With r2SCAN, we obtain for Ti3MoRh2 (P4/mmm) an energy above the convex hull of 47 meV/atom, an E_coh of 5.74 eV/atom, a density of states at the Fermi level of 0.62 per eV per atom, a bare electronic specific heat coefficient γ of 8.82 mJ/(mol K²) and a ρ of 8.20 g/cm³. In the lab, Os (P63/mmc) shows a linear thermal expansion coefficient of 4.68 10⁻⁶/K (hcp, 293 K), a Grüneisen parameter of 2 (close-packed), a heat capacity of 24.7 J/(mol K) (298.15 K, evaluated compilation) and a standard entropy of 32.6 J/(mol K) (hcp, 298 K). With PET-OMAD-S (machine-learned potential), we obtain for hcp osmium (Os) a direction-averaged CLTE at 300 K of 4.017 10⁻⁶/K, a mode-averaged Grüneisen parameter at T = 300 K of 1.642, an isobaric heat capacity Cp at T = 300 K of 23.68 J/(mol K) and a S(298.15 K) of 31.18 J/(mol K). Calculations on Nb2Co3Sn2 (R3m, #160) with PBEsol+DMFT yield an electronic specific-heat coefficient γ of 58.142 mJ/(mol K²). With r2SCAN, we obtain for Sr2PtAgN (P4/mmm, #123) an energy above the convex hull of 75 meV/atom, an E_coh of 3.97 eV/atom, a density of states at the Fermi level of 0.33 per eV per atom, a bare electronic specific heat coefficient γ of 3.95 mJ/(mol K²), a ρ of 7.23 g/cm³ and a ΔHf (incl. SOC) of -0.576 eV/atom. With r²SCAN+rVV10, we obtain for Sc3Te3Se (I4132, #214) an energy above the convex hull of 37 meV/atom, an E_coh of 4.81 eV/atom, a density of states at the Fermi level of 0.47 per eV per atom, a bare electronic specific heat coefficient γ of 7.77 mJ/(mol K²), a ρ of 5.38 g/cm³ and a ΔHf (incl. SOC) of -1.542 eV/atom. Experimentally, CaSO4 (anhydrous, Cmcm) has a heat capacity of 99.6 J/(mol K) (298 K). Calculations on monazite-type calcium sulfate (CaSO4) with r²SCAN, harmonic, at constant volume yield a CV(298 K) from r2SCAN harmonic phonons of 99.0 J/(mol K). With r2SCAN, we obtain for PtBe5 (F-43m) a heat capacity at constant volume (50 K) of 9.6 J/(mol K), a heat capacity at constant volume (100 K) of 28.2 J/(mol K), a heat capacity at constant volume (200 K) of 71.4 J/(mol K), a heat capacity at constant volume (298 K) of 100.2 J/(mol K), a heat capacity at constant volume (600 K) of 133.8 J/(mol K) and a heat capacity at constant volume (1000 K) of 143.4 J/(mol K). Calculations on MnGaO3 (P-1, #2) (temperature: 300) with PET-OMat, anharmonic (SCPH), at 300 K, on a structure that the potential relaxed and DFT didn't yield a volume at 300 K from SCPH with a machine-learned potential of 11.58 Å³/atom and a vibrational entropy at 300 K from SCPH with a machine-learning potential of 92.5 J/(mol K). Calculations on the (100) surface of Co3Ag2Al (C2/m) (4.1 Å film) with PBEsol+DMFT yield an electronic specific-heat coefficient γ of 296.34 mJ/(mol K²). Calculations on Y3Au (Pnma, #62) with r2SCAN yield an energy above the convex hull of 23 meV/atom, an E_coh of 4.45 eV/atom, a density of states at the Fermi level of 0.95 per eV per atom, a bare electronic specific heat coefficient γ of 8.96 mJ/(mol K²), a ρ of 6.62 g/cm³ and a ΔHf (incl. SOC) of -0.536 eV/atom. With r²SCAN+rVV10, we obtain for Y6RhAs2 (P-62m, #189) an energy above the convex hull of 86 meV/atom, an E_coh of 5.17 eV/atom, a density of states at the Fermi level of 0.40 per eV per atom, a bare electronic specific heat coefficient γ of 8.46 mJ/(mol K²) and a ρ of 5.85 g/cm³. With r2SCAN, we obtain for Ag5AuTe3 (C2/c, #15) an energy above the convex hull of 73 meV/atom, an E_coh of 2.76 eV/atom, a density of states at the Fermi level of 0.04 per eV per atom, a bare electronic specific heat coefficient γ of 0.81 mJ/(mol K²), a ρ of 8.51 g/cm³ and a ΔHf (incl. SOC) of -0.019 eV/atom. Calculations on Cs2Hg2SnI4 (I4/mmm, #139) with r²SCAN+rVV10 yield an energy above the convex hull of 31 meV/atom, an E_coh of 2.33 eV/atom, a density of states at the Fermi level of 0.019 per eV per atom, a bare electronic specific heat coefficient γ of 0.36 mJ/(mol K²), a ρ of 5.89 g/cm³ and a ΔHf (incl. SOC) of -0.942 eV/atom. Calculations on MgTiNi2 (P4/mmm, #123) with r2SCAN yield an energy above the convex hull of 38 meV/atom, an E_coh of 4.23 eV/atom, a density of states at the Fermi level of 0.72 per eV per atom, a bare electronic specific heat coefficient γ of 6.80 mJ/(mol K²) and a ρ of 5.69 g/cm³. Experimentally, CaVO3 (Pnma) has a Sommerfeld coefficient of 9.25 mJ/(mol K²) (below 20 K, by heat-pulse calorimetry, on a polycrystal). Calculations on orthorhombic CaVO3 (Pnma, #62) (double counting: following, kelvin: 600) with PBEsol+DMFT at 600 K, paramagnetic yield a charge gap of the paramagnetic DMFT solution of 0.0 eV, a DMFT mass enhancement 1/Z of 2.00, a Sommerfeld coefficient γ per formula unit from DMFT of 12.8 mJ/(mol K²), a maximum persistent local magnetic moment along one axis in the paramagnetic state (DMFT) of 0.50 μ_B and a largest instantaneous local magnetic moment along one axis from DMFT of 1.57 μ_B. Calculations on the (110) facet of ZrNbMn2 (P4/mmm, #123) (thickness t = 8.7 Å) with PBEsol+DMFT yield an electronic specific-heat coefficient γ of 27.096 mJ/(mol K²). With r²SCAN+rVV10, we obtain for a-Te51Ge26Si23 (remark: a learned potential made the glass) a vibrational entropy S_vib at 300 K of 4.90 k_B per atom and a zero-point energy (ZPE) of 29.2 meV/atom. Calculations on Ta2Cr3C2N3 (P3m1, #156) with PBEsol+DMFT yield an electronic specific-heat coefficient γ of 8.31 mJ/(mol K²). With r²SCAN+rVV10, we obtain for CH5FO4PSc (P212121, #19) a 50 K vibrational entropy of 13 J/(mol K), a 100 K vibrational entropy of 47 J/(mol K), a 200 K vibrational entropy of 118 J/(mol K), a 298 K vibrational entropy of 178 J/(mol K), a 600 K vibrational entropy of 321 J/(mol K) and a 1000 K vibrational entropy of 451 J/(mol K). Calculations on Mn2AlB2 MAB phase (Cmmm) with PBEsol+DMFT yield an electronic specific-heat coefficient γ of 20.500 mJ/(mol K²). With harmonic phonons (r²SCAN, with PBEsol+U's Born charges), we obtain for cubic spinel cadmium chromite (CdCr2O4) a high-to-low edge ratio of the lowest-lying vibrational band gap at the r2SCAN level (1 if no gap opens) of 1.06, an E_ZPE (r2SCAN) of 71.0 meV/atom, a r2SCAN vibrational entropy at 298 K of 119.7 J/(mol K) and a CV(298 K) from r2SCAN harmonic phonons of 129.5 J/(mol K). With PBEsol+DMFT, we obtain for VPtS2Se2 (Pm) an electronic specific-heat coefficient γ of 32.064 mJ/(mol K²). Calculations on La5Pt2N2 (Ima2, #46) with r²SCAN+rVV10 yield an energy above the convex hull of 86 meV/atom, an E_coh of 5.98 eV/atom, a density of states at the Fermi level of 0.64 per eV per atom, a bare electronic specific heat coefficient γ of 13.59 mJ/(mol K²), a ρ of 8.11 g/cm³ and a ΔHf (incl. SOC) of -1.189 eV/atom. Calculations on BaFePtP2 (F222) (-4.5% uniaxial strain along [110]) with PBEsol+DMFT yield an electronic specific-heat coefficient γ of 11.705 mJ/(mol K²).